Simulation summary

compound; symmetry; case; theory; remark; result; observed
TiNbMo4; Cmmm; -; r2SCAN; -; "Ti-3d N(EF) per eV per Ti atom 0.64; Nb-4d N(EF) per eV per Nb atom 0.44; Mo-4d N(EF) per eV per Mo atom 0.39"; -
rubidium scandium plutonium sulfide (Rb4ScPu3S8); R-3m, no. 166; -; r2SCAN+rVV10 shifted to the HSE06 gap; -; "ordinary index no at 589 nm (E ⊥ c) 2.76; real part of the refractive index for E ∥ c at 589 nm 2.20"; -
ordered Zr0.75Ti0.25CoGe; Pm, no. 6; +0.8% uniaxial strain along [100]; r2SCAN; -; average volume per atom 15.0 Å³/atom; -
C8H9NO6; Pc, no. 7; -; r2SCAN+rVV10 shifted to the HSE06 gap; -; "n(0) 1.68; ε∞ 2.81; real refractive index (589 nm) 1.70; Δn (long-wavelength limit) 0.339; 589 nm birefringence 0.368; Abbe's number 35"; -
Br2F3LiMoO; P-1, no. 2; -; rev-vdW-DF2; -; formation enthalpy -1.99 eV/atom; -
Ba2Rh5Sb4; Fmmm; -; r2SCAN; -; electronic density of states at the Fermi level N(EF) 0.57 per eV per atom; -
intermetallic NbWRuCu5; Pmm2, no. 25; on the lattice of NbWRuCo5; r2SCAN; -; "average nearest-neighbor distance ⟨dNN⟩ 2.534 Å; average Cu-site bond length (12 nearest neighbors) 2.568 Å"; -
Na7Co2O6; Cc; -; r2SCAN+U; -; Weiss temperature θW -32 K; -
hcp Co; P63/mmc; -; r2SCAN; -; NN Co–Co separation 2.46 Å; -
alpha-O4SrU; -; at 300 K; r2SCAN; -; "lattice thermal conductivity κL 8.1 W m-1 K-1; isotopically pure lattice thermal conductivity 8.1 W m-1 K-1; phonon thermal conductivity κph in grains of size 100 nm 5.8 W m-1 K-1; thermal diffusivity α (lattice only) 3.3 mm²/s; heat capacity at constant volume (Cv) 2.42 MJ/(m³ K); heat-capacity-weighted mean anharmonic linewidth relative to frequency (%) 1.9"; -
ScAg5As; P4/mmm; -; r2SCAN+SOC; -; density of states within about 0.2 eV of the Fermi energy 0.501 states/eV per atom; -
C13H18N4S; P-1, no. 2; -; r2SCAN+rVV10; -; "elastic stiffness C11 16.5 GPa; elastic stiffness C12 5.6 GPa; elastic stiffness C13 9.0 GPa; elastic stiffness C22 18.9 GPa; elastic stiffness C23 9.4 GPa; elastic stiffness C33 16.0 GPa"; -
AcAg(SeO4)2; P-1; -; r2SCAN; -; computed VBM–CBM gap 2.74 eV; -
C3Si2V; Cmc21, no. 36; on the lattice of MoSi2C3; HSE06; -; maximum atom-resolved spin moment 1.156 μ_B; -
ilmenite AgBiO3; -; -; r2SCAN; -; average volume per atom 14.7 Å³/atom; volume 14.81 Å³/atom (diffraction)
Al2GeMgN4; I-42m, no. 121; -; r2SCAN; -; "average second-order on-site IFC of Mg atoms 209 N/m; average second-order on-site IFC of Al atoms 334 N/m; average second-order on-site IFC of Ge atoms 455 N/m; average second-order on-site IFC of N atoms 324 N/m"; -
GeO6Se2; Pa-3, no. 205; O-site S; DD-RSH-CAM; further charges may be stable; "(4+/2+) charge transition level above the VBM 2.08 eV; (4+/2+) charge transition level below the CBM 4.87 eV; (2+/0) charge transition level above the VBM 2.26 eV; (2+/0) charge transition level below the CBM 4.69 eV; (0/−) charge transition level above the VBM 5.99 eV; (0/−) charge transition level below the CBM 0.96 eV"; -
intermetallic LaFeAl4; Pmma, no. 51; Al-site Pb (next to 6 Al, 2 Fe and 4 La), 1 in 16; HSE06; -; ΔE_sub 0.37 eV; -
CaCu5-type Co5La; P6/mmm, no. 191; -; r2SCAN; -; mass per unit volume 8.18 g/cm^3; density 8 g/cm³ (CaCu5 type)
sodium calcium molybdenum oxide (Na3Ca2MoO6); C2/m, no. 12; -; r2SCAN+U; -; CBM effective mass 9.20 m_e; -
AgAlS2; P3m1; -; r2SCAN; -; "Kurtz–Perry effective second-harmonic generation coefficient dKP 8.23 pm/V; max. d_SHG (all polarizations parallel) 10.9 pm/V; Miller δ 0.042 pm/V"; -
GeNiO6Pt; P-31c, no. 163; -; r2SCAN+U; -; "NN Ge–O separation 1.89 Å; NN Pt–O separation 1.97 Å; NN Ni–O separation 2.06 Å"; -
AsSc5Se4; Immm, no. 71; -; r2SCAN; -; ρλ along the worst axis 14.1 ×10⁻¹⁶ Ω m²; -
GdWN3; P21/m; -; HSE06; -; computed VBM–CBM gap 2.77 eV; -
TiC(100) contact to monolayer Sb2Te3; -; -; r2SCAN+rVV10; -; "work per unit area to rigidly separate the interface 0.484 J/m^2; vertical distance between the monolayer and the surface 2.98 Å; contact work function 4.65 eV; vacuum level shift on adding the 2D layer -0.125 eV"; -
lithium rhodium hydride (Li3RhH4); Cmcm, no. 63; -; r2SCAN; -; "Fröhlich coupling constant α for electrons 0.638; conduction-band polaron binding energy 32 meV; m*_pol (electron) 0.25 m_e"; -
intermetallic ScMgPt4Ga2; P4/mmm, no. 123; -; r2SCAN; -; "main component Vzz of the EFG tensor at Sc 0.25 ×10²¹ V/m²; EFG asymmetry parameter η at the Sc site 0.00; magnitude of CQ(Sc) 1.31 MHz; position of the highest-frequency peak in the scandium NQR spectrum 0.281 MHz; main component Vzz of the EFG tensor at Mg 0.36 ×10²¹ V/m²; EFG asymmetry parameter η at the Mg site 0.00"; -
C24H30N4NiO2; P-1, no. 2; -; r2SCAN+rVV10 shifted to the HSE06 gap; -; "direct absorption edge (α = 1 μm⁻¹) 3.46 eV; computed excess of the optical onset over the energy gap 0.01 eV; direct absorption edge (α = 10 μm⁻¹) 3.69 eV; α_direct at λ = 589 nm 0.00 per μm; ideal solar cell efficiency η (thickness L = 0.5 μm, direct absorption) 1.0 %"; -
intermetallic VFe3; Pm-3m, no. 221; -; PBEsol; doubtful; lowest optical phonon frequency at Γ (imaginary shown as negative) 217.8 cm^-1; -
vertical HgI2/WS2 heterostructure of monolayers; -; -; r2SCAN+rVV10 with HSE06 band edges; this method failed a lab check: barrier for holes; valence band offset Ev(WS2) − Ev(HgI2) 0.593 eV; -
intermetallic TiMn5Al4; P4/mmm, no. 123; -; r2SCAN with spin–orbit coupling; -; spin-only magnetisation 1.17 T; -
intermetallic Sc2MgAl; P4/mmm, no. 123; -; r2SCAN; -; "ε1 at 633 nm -3.9; dielectric loss factor ε″ at 633 nm wavelength 22"; -